r²SCAN with HSE06 band edges run on Be/CdSe(0001) metal-semiconductor junction (remark: this method failed a lab check: a barrier's change between two contacts on one III–V crystal; this method failed a lab check: a barrier's change between two nitrides or other such compounds on Si or Ge) finished: Schottky barrier to the conduction band = -0.20 eV, Schottky barrier to the valence band = 1.62 eV
r²SCAN with HSE06 band edges run on Ho2Si4CN6 (#14), N antisite on the Si site (N_Si), atomic position 4e: 0.5, 0.52, 0.25 (remark: further charges may be stable) finished: zero-phonon line for hole capture in charge state 0 = 2.25 eV, E_rel (h⁺ capture at q = 0) = 0.97 eV, average phonon energy for hole capture in charge state 0 = 56 meV, classical barrier for nonradiative hole capture in charge state 0 = 0.42 eV, vertical emission energy for radiative hole capture by the 0 state = 1.28 eV, emission FWHM at room temperature for hole capture in charge state 0 = 0.62 eV
DFT-r2SCAN run on PbCd(SeO4)2 (R-3) finished: energy above the convex hull = 38 meV per atom, cohesion energy = 3.62 eV atom⁻¹, mass per unit volume = 6.07 g/cc, energy of formation including the spin-orbit interaction = -0.946 eV atom⁻¹
r²SCAN with spin–orbit coupling run on Cr4V5 (#139) finished: magnetocrystalline anisotropy energy per unit volume = 0.15 MJ/m³, magnetocrystalline anisotropy energy = 0.012 meV per magnetic atom
r²SCAN+rVV10 shifted to the HSE06 gap run on Pb3SrBr8 (#166) finished: threshold energy for direct absorption of 1 per micrometer = 3.91 eV, computed absorption onset relative to the band gap = 0.26 eV, threshold energy for direct absorption of 10 per micrometer = 4.74 eV, optical absorption coefficient for vertical transitions at a wavelength of 589 nm = 0.00 per μm, photovoltaic efficiency limit of a 0.5 μm film from direct optical transitions = 0.1 %
DFT-r2SCAN run on PtYAs (#194) finished: cell volume per atom = 20.2 Å3/atom
r²SCAN+U run on NpMgRbBr6 (#163) finished: computed bandgap energy = 2.83 eV
r²SCAN+rVV10 run on ZnNi8 (#2) finished: cell volume per atom = 10.6 Å3/atom
r²SCAN+rVV10 run on CoGeMo2Se6 (#6) finished: total magnetic moment per atom = 0.00 μB per atom
DFT (LDA) run on Bi2Ca3 (#148) (remark: doubtful: it includes the strain energy of another functional's geometry) finished: formation energy per atom = -0.95 eV atom⁻¹ [measured: Bi2Ca3 (phase not stated): formation enthalpy = -528 kJ/mol]
DFT-r2SCAN run on Ga3AuZr2 (#69) finished: volume-normalised absorption cross-section of a small spherical particle in water over 400–700 nm = 11 μm²/μm³, volume-normalised absorption cross-section of a small spherical particle in water over 700–1350 nm = 4.5 μm²/μm³
DFT-r2SCAN run on Dy4Si2O7S3 (#141) finished: cell volume per atom = 14.4 Å3/atom [measured: volume = 14.56 Å³/atom (diffraction)]
DFT-HSE06 run on Ga2InPAs2 (#44) finished: formation energy per atom = -0.41 eV atom⁻¹
DFT-r2SCAN run on BaIn2P4O14 (#15) finished: root mean square displacement (RMSD) of Ba along the crystallographic a axis at 298 K = 0.085 angstrom, b-axis RMS displacement of Ba at 298 K = 0.118 angstrom, rms displacement of Ba along c at 298 K = 0.199 angstrom, root mean square displacement (RMSD) of In along the crystallographic a axis at 298 K = 0.072 angstrom, b-axis RMS displacement of In at 298 K = 0.074 angstrom, rms displacement of In along c at 298 K = 0.076 angstrom
r²SCAN+rVV10 run on a-Al2O3-ZrO2-HfO2 (molar ratio 47.1:44.1:8.8) (remark: a learned potential made the glass) finished: mass density ρ_m = 4.421 g/cc, Young's modulus = 140.740 GPa, mean cationic coordination number ⟨CN⟩ = 5.281, bond length (mean) = 1.950 angstrom, formation energy per atom (E_form) = -3.379 eV atom⁻¹
DFT-PBEsol run on ordered Mg0.5Cd0.5O (#122) (remark: without LO-TO splitting) finished: highest optical phonon frequency at Γ = 546 cm⁻¹
HSE06 with spin–orbit coupling run on Mg3ZnO4 (P4/mmm), holes finished: absolute Seebeck coefficient S(T = 300 K) at doping level N = 1e+18 cm⁻³ = 607 μV/K, absolute Seebeck coefficient S(T = 300 K) at doping level N = 1e+19 cm⁻³ = 409 μV/K, absolute Seebeck coefficient S(T = 300 K) at doping level N = 1e+20 cm⁻³ = 211 μV/K, absolute Seebeck coefficient S(T = 300 K) at doping level N = 1e+21 cm⁻³ = 42 μV/K
DFT-r2SCAN run on AlZr6Sb2 (#189) finished: principal component of the electric field gradient at the aluminum site = -1.88 ×10²¹ V/m², Al quadrupolar asymmetry parameter η_Q = 0.00, Al quadrupolar coupling constant C_Q (absolute value) = 6.68 MHz, highest-frequency Al NQR line = 2.00 MHz, principal component of the electric field gradient at the antimony site = 3.91 ×10²¹ V/m², Sb quadrupolar asymmetry parameter η_Q = 0.00
DFT-HSE06 run on FeYF6 (#12) finished: computed monolayer bandgap E_g = 5.34 eV
r²SCAN+U run on IrMn2Ba3O9 (#166) finished: m* of holes parallel to the (001) plane = 14 m0, c-axis hole effective mass = 3.1 m0
DD-RSH-CAM run on SeO3 (#114), at 2 GPa finished: computed minimum direct energy gap = 6.401 eV
DFT-r2SCAN run on Ga2AuSr8 (#8) finished: principal component of the electric field gradient at the gallium site = 7.53 ×10²¹ V/m², Ga quadrupolar coupling constant C_Q (absolute value) = 31.1 MHz, highest-frequency Ga NQR line = 15.9 MHz
r²SCAN+rVV10 with HSE06 band edges run on AlN(10-10) [P63mc] grown on ZnSiN2(100) [Pna21] finished: VBO (AlN − ZnSiN2) = -0.496 eV, CBO (AlN − ZnSiN2) = 0.268 eV
DFT-HSE06 run on SiSeS (#46), (010) slab, top layer Se, then S, from the bulk band edges finished: VBM depth below vacuum = 6.47 eV